DFT results

palladium (Pd) [No. 225], +1.6% (110) biaxial strain
functional: WC
density of states within about 0.2 eV of the Fermi level: 2.287 states/eV per atom
mean Fermi velocity: 2.870 10⁵ m/s
Drude plasma energy (mean over directions): 7.220 eV
resistivity times mean free path, ρλ (mean over directions): 4.258 10⁻¹⁶ Ω m²
expt.: unstrained Pd (Fm-3m): plasma energy 5.46 eV (Drude fit by eye to infrared optical constants)

ZnAu2Ga [No. 194], lattice fixed to that of MgAu2Ga
functional: GGA-PBEsol
density of states within about 0.2 eV of the Fermi level: 0.203 states/eV per atom

W2MoGa2 [No. 127]
functional: GGA-PBEsol
density of states within about 0.2 eV of the Fermi level: 0.691 states/eV per atom

ZrTaSi [No. 139]
functional: GGA-PBEsol
density of states within about 0.2 eV of the Fermi level: 0.498 states/eV per atom
shear modulus (Hill average): 66.21 GPa
Young's modulus (Hill average): 175.3 GPa
Drude plasma energy (mean over directions): 4.333 eV
Drude plasma energy (in the basal plane): 4.682 eV
Drude plasma energy (along c): 3.535 eV

La2PdZn [P21/m]
functional: r2SCAN+SOC
density of states within about 0.2 eV of the Fermi level: 0.833 states/eV per atom

YHfGe [No. 139]
functional: GGA-PBEsol
density of states within about 0.2 eV of the Fermi level: 1.258 states/eV per atom

Nb2Mn4GeSi [No. 123]
functional: HSE
density of states within about 0.2 eV of the Fermi level: 0.167 states/eV per atom
spin polarisation near the Fermi level: -68.95 %
largest spin moment on one atom: 0.761 μB

η-Hf3N2
functional: DFT-LDA
density of states within about 0.2 eV of the Fermi level: 0.389 states/eV per atom

Sc2HfZn6 [No. 191]
functional: WC
density of states within about 0.2 eV of the Fermi level: 0.741 states/eV per atom

SrPt3Ga2 [No. 191]
functional: GGA-PBEsol
density of states within about 0.2 eV of the Fermi level: 0.254 states/eV per atom
shear modulus (Hill average): 70.58 GPa
Young's modulus (Hill average): 182.0 GPa
elastic constant C11: 232.1 GPa
elastic constant C12: 76.54 GPa
elastic constant C13: 101.7 GPa

RhRu2Al3 [P4/mmm]
functional: DFT-LDA
density of states within about 0.2 eV of the Fermi level: 0.594 states/eV per atom

Pt5Ni [Cmmm], (010) surface, 17.4 Å film
functional: optB86b-vdW
density of states within about 0.2 eV of the Fermi level: 1.640 states/eV per atom
spin polarisation near the Fermi level: -28.00 %
largest spin moment on one atom: 0.720 μB

Ru2TaNbN4 [No. 156], lattice fixed to that of Ti2TaNbN4
functional: HSE
density of states within about 0.2 eV of the Fermi level: 0.344 states/eV per atom

Cu4SSeTe2 [No. 156], biaxially strained by +3% in the (10-10) plane, cell otherwise fixed
functional: r2SCAN+rVV10+SOC
density of states within about 0.2 eV of the Fermi level: 0.785 states/eV per atom

Ga2NAs [No. 160]
functional: WC
density of states within about 0.2 eV of the Fermi level: 0.128 states/eV per atom

Co4Ag3 [No. 139], lattice fixed to that of Ir4Ag3
functional: GGA-PBEsol
density of states within about 0.2 eV of the Fermi level: 0.786 states/eV per atom
spin polarisation near the Fermi level: -58.47 %
largest spin moment on one atom: 1.775 μB

Ta3TiV2Pt2 [No. 107]
functional: GGA-PBEsol
density of states within about 0.2 eV of the Fermi level: 0.882 states/eV per atom
shear modulus (Hill average): 61.61 GPa
Young's modulus (Hill average): 169.2 GPa
elastic constant C11: 313.8 GPa
elastic constant C12: 165.9 GPa
elastic constant C13: 181.6 GPa

AuPd4In [No. 65]
functional: r²SCAN
density of states within about 0.2 eV of the Fermi level: 0.369 states/eV per atom
shear modulus (Hill average): 44.47 GPa
Young's modulus (Hill average): 122.2 GPa
Poisson's ratio (Hill average): 0.374
longitudinal speed of sound in a polycrystal: 4.172 km/s
transverse speed of sound in a polycrystal: 1.871 km/s

Sc4RuAu2Ga [No. 166]
functional: r²SCAN
density of states within about 0.2 eV of the Fermi level: 0.574 states/eV per atom
shear modulus (Hill average): 39.31 GPa
Young's modulus (Hill average): 105.9 GPa
elastic constant C11: 174.3 GPa
elastic constant C12: 93.70 GPa
elastic constant C13: 75.88 GPa

Hf8NiPd [No. 123], uniaxial strain ε = -2% along [110]
functional: r²SCAN
density of states within about 0.2 eV of the Fermi level: 0.891 states/eV per atom
energy relative to the unstrained cell: 2.891 meV/atom
uniaxial stress, positive in tension: -2.121 GPa

AgAl4 [C2/m]
functional: optPBE-vdW
density of states within about 0.2 eV of the Fermi level: 0.359 states/eV per atom

Pd3Cu [Pm-3m], (111) surface, 11.0 Å film
functional: GGA-PBEsol
density of states within about 0.2 eV of the Fermi level: 1.104 states/eV per atom

NiAg3 [No. 139]
functional: GGA-PBEsol
remark: doubtful: the average over energy may be far from the value at the Fermi level itself, and can even change the other way
density of states within about 0.2 eV of the Fermi level: 0.497 states/eV per atom

WMoSiN [No. 25]
functional: AM05
density of states within about 0.2 eV of the Fermi level: 0.403 states/eV per atom
mean Fermi velocity: 3.766 10⁵ m/s

AgCu2Sn2 [No. 187]
functional: r²SCAN
density of states within about 0.2 eV of the Fermi level: 0.348 states/eV per atom

Hf3CuZn2 [P4/mmm]
functional: r²SCAN
density of states within about 0.2 eV of the Fermi level: 0.834 states/eV per atom

FeSn4 [P4/mcc], +1.5% biaxial strain in the (001) plane
functional: optB88-vdW
density of states within about 0.2 eV of the Fermi level: 0.433 states/eV per atom

VNi2Si2 [No. 139]
functional: HISS
density of states within about 0.2 eV of the Fermi level: 0.329 states/eV per atom
spin polarisation near the Fermi level: -3.26 %
largest spin moment on one atom: 1.892 μB

PdNiCuSn [No. 47]
functional: optB86b-vdW
density of states within about 0.2 eV of the Fermi level: 0.439 states/eV per atom
mean Fermi velocity: 5.821 10⁵ m/s

Rb2VBr5 [No. 107], uniaxial strain ε = -1.6% along [001]
functional: WC
remark: doubtful: the average over energy may be far from the value at the Fermi level itself, and can even change the other way
density of states within about 0.2 eV of the Fermi level: 0.811 states/eV per atom

MgCd2Te3 [No. 164]
functional: WC
density of states within about 0.2 eV of the Fermi level: 0.357 states/eV per atom

PtMn [Pm-3m], on the lattice of NiMn
functional: rSCAN
density of states within about 0.2 eV of the Fermi level: 0.449 states/eV per atom
mean Fermi velocity: 6.932 10⁵ m/s
spin polarisation near the Fermi level: -45.15 %
largest spin moment on one atom: 3.913 μB
expt.: unstrained PtMn (P4/mmm): ordered moment 4.3 μB (for Mn, atomically ordered)